First-principles data

Ag3Sn (Pm-3m) | PBEsol | lowest zone-centre optic mode frequency (negative when imaginary) 89.40 cm⁻¹ | isotropically averaged linear thermal expansion coefficient (TEC) at 300 K 20.65 10⁻⁶/K | average Grüneisen parameter at 300 K 2.777 | heat capacity at constant pressure (300 K) 103.84 J/(mol K) | entropy S at T = 298.15 K 184.44 J/(mol K); vs experimental value: Ag3Sn (Pmmn): linear thermal expansion coefficient = 22.2 10⁻⁶/K (289 to 509 K), standard entropy = 187.5 J/(mol K) (298.15 K, solid-state EMF at 327-427 K)
Cr1 Ho2 O6 (I4_1/acd) | r2SCAN, quasi-harmonic to first order, at constant pressure, with the electrons' part, if any | heat capacity at constant pressure at 300 K (r2SCAN) 172.8 J/(mol K)
HfAuGa (P-6m2), element: Au | PBEsol, harmonic, at constant volume | constant-volume heat capacity at 298 K (PBEsol, harmonic approximation) 72.0 J/(mol K)
Al1 B3 P4 (P-43m) | PBEsol | isotropically averaged linear thermal expansion coefficient (TEC) at 300 K 3.285 10⁻⁶/K | average Grüneisen parameter at 300 K 0.649 | heat capacity at constant pressure (300 K) 136.72 J/(mol K) | entropy S at T = 298.15 K 108.00 J/(mol K)
As1 Ba1 Li1 (P6_3/mmc) | PBEsol | entropy S at T = 298.15 K 111.06 J/(mol K)
Be1 Si1 Zr1 (P6_3/mmc) | PET-OMAD-S (machine-learned potential) | entropy S at T = 298.15 K 55.44 J/(mol K)
cubic BaF2 (Fm-3m) | PBEsol | isotropically averaged linear thermal expansion coefficient (TEC) at 300 K 18.00 10⁻⁶/K | average Grüneisen parameter at 300 K 1.682 | heat capacity at constant pressure (300 K) 71.64 J/(mol K) | entropy S at T = 298.15 K 95.40 J/(mol K); vs experimental value: Grüneisen parameter = 1.806 (fluorite, single crystal, 298 K), heat capacity = 71.21 J/(mol K) (fluorite, 298 K), standard entropy = 96.4 J/(mol K) (298 K)
As1 C1 Ta2 (P6_3/mmc) | PBEsol, quasi-harmonic to first order, at constant pressure | constant-pressure heat capacity at 300 K calculated with PBEsol 85.2 J/(mol K)